[DFT (r2SCAN)] Ag3NiSbO5 [C2/m] (remark: the magnetic order is undecided): largest local moment = 1.64 Bohr magnetons, saturation magnetisation μ_0M_s = 0.17 T, Fermi-level spin polarization magnitude = 4 %, energy of the lowest non-ferromagnetic order relative to the ferromagnetic state = -1 meV per magnetic atom
[DFT (PBE)] MnBaGe [P4/nmm]: largest local moment = 3.33 Bohr magnetons, saturation magnetisation μ_0M_s = 0.00 T, Fermi-level spin polarization magnitude = 0.0 %, energy of the lowest non-ferromagnetic order relative to the ferromagnetic state = -138 meV per magnetic atom [experiment: ordered moment = 3.7 μB (powder, for Mn, neutron diffraction)]
[DFT (PBE)] MnLuLa₂O₆ [P2₁/c]: largest local moment = 3.16 Bohr magnetons, saturation magnetisation μ_0M_s = 0.00 T, energy of the lowest non-ferromagnetic order relative to the ferromagnetic state = -3 meV per magnetic atom
[DFT (r2SCAN)] TiNaF₄ [Pbcn]: largest local moment = 0.68 Bohr magnetons, saturation magnetisation μ_0M_s = 0.00 T, energy of the lowest non-ferromagnetic order relative to the ferromagnetic state = -4 meV per magnetic atom
[r2SCAN+U+rVV10] VBr₂Cl [C2/m]: largest local moment = 1.81 Bohr magnetons, saturation magnetisation μ_0M_s = 0.00 T, energy of the lowest non-ferromagnetic order relative to the ferromagnetic state = -1 meV per magnetic atom
[DFT (r2SCAN)] MnCaSi [P4/nmm]: largest local moment = 3.75 Bohr magnetons, saturation magnetisation μ_0M_s = 0.00 T, energy of the lowest non-ferromagnetic order relative to the ferromagnetic state = -297.7 meV per magnetic atom [experiment: ordered moment = 2.84 μB (powder, for Mn, neutron diffraction)]
[PBE0] perovskite KVF3 [Pm-3m]: largest local moment = 2.27 Bohr magnetons, saturation magnetisation μ_0M_s = 0.00 T, energy of the lowest non-ferromagnetic order relative to the ferromagnetic state = -34 meV per magnetic atom
[DFT (r2SCAN)] GdCsCl₄ [P1̄]: largest local moment = 6.96 Bohr magnetons, saturation magnetisation μ_0M_s = 0.43 T, energy of the lowest non-ferromagnetic order relative to the ferromagnetic state = 0.0 meV per magnetic atom
[r2SCAN+rVV10] Ga₂Mn₂MgSi [P4mm]: largest local moment = 3.13 Bohr magnetons, saturation magnetisation μ_0M_s = 0.00 T, Fermi-level spin polarization magnitude = 0.0 %, energy of the lowest non-ferromagnetic order relative to the ferromagnetic state = -30 meV per magnetic atom
[DFT (PBE)] CrGdF₆ [Fm3̄m]: largest local moment = 6.78 Bohr magnetons, saturation magnetisation μ_0M_s = 0.33 T, energy of the lowest non-ferromagnetic order relative to the ferromagnetic state = -8 meV per magnetic atom
[DFT (r2SCAN)] Zr₃Np₂Si₄ [P2₁]: largest local moment = 3.68 Bohr magnetons, saturation magnetisation μ_0M_s = 0.61 T, Fermi-level spin polarization magnitude = 3 %, energy of the lowest non-ferromagnetic order relative to the ferromagnetic state = 22 meV per magnetic atom
[DFT (r2SCAN)] RhCo₃N [Pm3̄m]: largest local moment = 1.79 Bohr magnetons, saturation magnetisation μ_0M_s = 1.44 T, Fermi-level spin polarization magnitude = 85 %, energy of the lowest non-ferromagnetic order relative to the ferromagnetic state = 86.3 meV per magnetic atom
[DFT (r2SCAN)] BaRuC₂N₂ [P2₁/m] (remark: the magnetic order is undecided): largest local moment = 0.39 Bohr magnetons, saturation magnetisation μ_0M_s = 0.05 T, Fermi-level spin polarization magnitude = 35 %, energy of the lowest non-ferromagnetic order relative to the ferromagnetic state = 0.0 meV per magnetic atom
[DFT (r2SCAN)] Fe₂Ti [I4/mmm]: largest local moment = 2.56 Bohr magnetons, saturation magnetisation μ_0M_s = 1.05 T, Fermi-level spin polarization magnitude = 36 % [experiment: Fe2Ti (P63/mmc): ordered moment = 1.4 μB (for Fe, the largest, on the 6h site, at 4 K)]
[r2SCAN+U] Co₃NiZnO₈ [R3̄m]: largest local moment = 1.30 Bohr magnetons, Fermi-level spin polarization magnitude = 100 %, energy of the lowest non-ferromagnetic order relative to the ferromagnetic state = -12 meV per magnetic atom
[r2SCAN+U] Na2CoGeO4 [P2/c]: largest local moment = 2.61 Bohr magnetons, saturation magnetisation μ_0M_s = 0.00 T, energy of the lowest non-ferromagnetic order relative to the ferromagnetic state = -2 meV per magnetic atom [experiment: Na2CoGeO4 (phase not stated): ordered moment = 3 μB (for Co, 1.2 K)]
[r2SCAN+U] alpha-MnSO₄: largest local moment = 4.24 Bohr magnetons, saturation magnetisation μ_0M_s = 0.00 T, energy of the lowest non-ferromagnetic order relative to the ferromagnetic state = -5 meV per magnetic atom [experiment: ordered moment = 4.8 μB (for Mn, 4.2 K, neutron powder diffraction)]
[DFT (r2SCAN)] CuLa₂Si₂ [Cmcm]: largest local moment = 0.11 Bohr magnetons, saturation magnetisation μ_0M_s = 0.06 T, Fermi-level spin polarization magnitude = 5 %, energy of the lowest non-ferromagnetic order relative to the ferromagnetic state = 11.7 meV per magnetic atom
[r2SCAN+U] Co2CrTaO6 [R3]: largest local moment = 2.57 Bohr magnetons, saturation magnetisation μ_0M_s = 0.33 T, energy of the lowest non-ferromagnetic order relative to the ferromagnetic state = -28 meV per magnetic atom
[r2SCAN+U] OsFe₅Ni₂O₁₂ [R32]: largest local moment = 3.92 Bohr magnetons
[r2SCAN+U] RbTiF4 [P4/mmm]: largest local moment = 0.70 Bohr magnetons, saturation magnetisation μ_0M_s = 0.00 T, energy of the lowest non-ferromagnetic order relative to the ferromagnetic state = -24 meV per magnetic atom
[DFT (r2SCAN)] Mn4RuAu [P4/mmm]: largest local moment = 3.90 Bohr magnetons, saturation magnetisation μ_0M_s = 0.00 T, Fermi-level spin polarization magnitude = 0.0 %, energy of the lowest non-ferromagnetic order relative to the ferromagnetic state = -328 meV per magnetic atom
[DFT (r2SCAN)] Al₂GdSi₂C₄ [P3̄m1]: largest local moment = 7.00 Bohr magnetons, saturation magnetisation μ_0M_s = 0.00 T, Fermi-level spin polarization magnitude = 0.0 %, energy of the lowest non-ferromagnetic order relative to the ferromagnetic state = -6 meV per magnetic atom
[r2SCAN+U] BaFeO2 [C2/c] (remark: the magnetic order is undecided): largest local moment = 3.27 Bohr magnetons, saturation magnetisation μ_0M_s = 0.23 T, energy of the lowest non-ferromagnetic order relative to the ferromagnetic state = -46 meV per magnetic atom